| Element | Electron affinity (kJ/mol) |
|---|---|
| tin | 107 |
| antimony | 101 |
| tellurium | 190 |
| iodine | 295 |
| xenon | unbound |
| cesium | 46 |